* NbCrGe in P6̄2m, #189, Mn at infinite dilution: r2SCAN (remark: it replaces Cr; with a chemical potential of 0.0 eV for the replaced atom) solution energy relative to the elemental solute -0.45 eV
* cubic Laves phase TbMn₂: r2SCAN volume 20.1 Å^3/atom [measured: volume 18.65 Å³/atom (diffraction)]
* szomolnokite (FeSO₄·H₂O) in C2/c, #15: r²SCAN+U net spin moment 0.00 μB/atom
* Cs₂IrOCl₅ in Cmcm, #63, T/K = 300: r²SCAN+rVV10 phonon frequency below which 50% of the heat is carried 22 cm^-1, phonon frequency below which 90% of the heat is carried 61 cm^-1
* CsBiCuCl₆ in C2, #5: r²SCAN+U+rVV10 net spin moment 0.11 μB/atom
* Sr2Cu4SbAs3 in P-4m2: r2SCAN position of the reflectivity dip 620 nm, reflectance at the dip 28 %
* monolayer Bi2Te3 on Pt(111): r²SCAN+rVV10 energy per unit area to separate the interface into unrelaxed slabs 1.62 J/m2, sheet-to-surface distance 2.26 Å, work function Φ of the contact 5.72 eV, vacuum level shift on adding the 2D layer -1.05 eV
* CaYCuTeS₂ in Cmcm, #63: r²SCAN shifted to the HSE06 gap long-wavelength refractive index 2.56, electronic dielectric constant 6.55, real part of the complex refractive index at 589 nm 2.78, long-wavelength refractive-index anisotropy 0.066, optical birefringence at 589 nm 0.087, energy at which direct absorption first reaches 1 per micrometre 2.52 eV
* RbAgSnBi2 in Pnma, no spin: r2SCAN mass density 6.73 g/cm³, cohesive energy 2.43 eV atom⁻¹, DOS(EF) 0.098 per eV per atom
* ordered MgRuSn₀.₅Ge₀.₅ in P4mm, #99: r2SCAN CIE L* 76, CIELAB a* (+ red, − green) 1, CIELAB b* 10, C* 10
* C8H16CuN8Ni in P-1: r²SCAN+rVV10 conduction-band effective mass 34.00 mₑ
* FeIn₁₂ in Im3̄, #204: r2SCAN volume 24.5 Å^3/atom
* Sc₁₀Ge₆C(101̄1) surface in P3̄1m, #162, top layer Ge, then Sc and Sc: r2SCAN surface relaxation Δz of the outer Ge atoms (relative to the slab center, outward positive) -0.43 Å
* Rb₂KRhCl₆ in P3̄m1, #164: r²SCAN+rVV10 incompressibility 12 GPa
* BaPa₄O₁₀ in R3̄m, #166: HSE06 calculated band gap 0.32 eV
* MnSbO₄ in I4₁md, #109: r²SCAN+U Mn–O nearest-neighbor distance 1.92 Å, Sb–O nearest-neighbor distance 1.98 Å
* C18H11F5 in P-1: r²SCAN+rVV10 C 2p electron count per atom (filled states) 2.6, VBM-referenced center of mass of the occupied C 2p partial DOS -5.43 eV, H 1s electron count per atom (filled states) 0.7, VBM-referenced center of mass of the occupied H 1s partial DOS -6.18 eV, F 2p electron count per atom (filled states) 5.0, VBM-referenced center of mass of the occupied F 2p partial DOS -7.10 eV
* InSbS₃ in Pnma, #62, missing antimony atom (VSb): HSE06 (remark: further charges may be stable) E(+3/+1) - E_VBM 0.56 eV, E_CBM - E(+3/+1) 1.59 eV, E(+1/-1) - E_VBM 1.16 eV, E_CBM - E(+1/-1) 0.99 eV, E(-1/-3) - E_VBM 1.30 eV, E_CBM - E(-1/-3) 0.84 eV
* TiRh₄Zn₂Ga in P4/mmm, #123: PBEsol DOS within ~0.4 eV of EF 0.248 states/eV per atom
* Mg₂Ni₃Si in R3̄m, #166, uniaxial [0001] strain of -2%: r2SCAN mean strain normal to the load axis 0.538 %
* Cs₄V₂O₇ in C2/m, #12: r²SCAN+U shear modulus 15 GPa, tensile modulus 39 GPa
* Rb₂CoAgH₆ in P3̄m1, #164: r2SCAN average Rb Bader charge 0.81 e, average Co Bader charge 0.43 e, average Ag Bader charge 0.20 e, average H Bader charge -0.38 e
* Al₅C₃N in P6₃mc, #186, uniaxial [112̄0] strain of +0.5%: rev-vdW-DF2 calculated band gap 0.89 eV [measured: unstrained Al5C3N (alloy, P63/mmc): band gap 2.2 eV]
* Sc5ZnAl4 in P4/mmm: r2SCAN formation energy from the elements -0.46 eV atom⁻¹
* Sc₂Mg₃N in P3̄m1, #164: r2SCAN shear modulus 26 GPa, tensile modulus 68 GPa
* TiVRhAl in F4̄3m, #216: r2SCAN stiffness matrix element C11 288 GPa, stiffness matrix element C12 115 GPa, stiffness matrix element C44 124 GPa
* junction between BaₓSr₁₋ₓHfO₃ (x = 0.5) and BaSnₓTi₁₋ₓO₃ (x = 0.25) on Ba₀.₅Sr₀.₅HfO₃(001): a dielectric-dependent hybrid + spin-orbit coupling valence-band offset (Ba₀.₅Sr₀.₅HfO₃ minus BaSn₀.₂₅Ti₀.₇₅O₃) -0.669 eV, calculated Eg(Ba₀.₅Sr₀.₅HfO₃) 6.000 eV, calculated Eg(BaSn₀.₂₅Ti₀.₇₅O₃) 3.324 eV
* K2Ag4S3 in C2/m, electrons: r²SCAN + spin-orbit coupling (remark: The undoped crystal's own electrons and holes change the coefficient by 10 μV/K or more up to 10¹⁸ per cm³ at 600 K and up to 10¹⁹ at 900 K, and the second set's often at heavier doping and lower temperature too. Those values hang on the gap, and on giving electrons and holes the same relaxation time. r2SCAN usually makes a gap too narrow. HSE06 gives these bands a gap of 0.88 eV) maximum power factor per unit relaxation time (PF/τ) at 300 K 2.1 ×10¹⁰ W/(m K² s), maximum power factor per unit relaxation time (PF/τ) at 600 K 5.4 ×10¹⁰ W/(m K² s), maximum power factor per unit relaxation time (PF/τ) at 900 K 8.3 ×10¹⁰ W/(m K² s)
* CuAsO4 in C2/m, O vacancy, site 4i at 0.15 0 0.59, in equilibrium with the phases into which the crystal would decompose: r²SCAN+rVV10 with HSE06 band edges (remark: further charges may be stable) ΔEf(q = +2) with the Fermi energy at the VBM -0.68 eV
* Al₂SnTe₄ in I4, #79: at 0 K, r²SCAN maximum clamped Pockels coefficient r^S 15.87 pm/V, clamped n³r along the optimal direction 460.8 pm/V, highest ratio of constant-strain n³r to relative permittivity along the field 21.03 pm/V
* BaAgAlF₆ in P312, #149, under 1.5 GPa pressure: AM05 (remark: doubtful) hole effective mass mh* harmonically averaged over directions 7.394 mₑ
* a-Se₅₁Ge₂₈As₂₁: r²SCAN+rVV10 (remark: a learned potential made the glass) harmonic lattice specific heat CV at 100 K 0.220 J g⁻¹ K⁻¹, harmonic lattice specific heat CV at 150 K 0.267 J g⁻¹ K⁻¹, harmonic lattice specific heat CV at 200 K 0.289 J g⁻¹ K⁻¹, harmonic lattice specific heat CV at 250 K 0.302 J g⁻¹ K⁻¹, harmonic lattice specific heat CV at 300 K 0.309 J g⁻¹ K⁻¹, harmonic lattice specific heat CV at 400 K 0.316 J g⁻¹ K⁻¹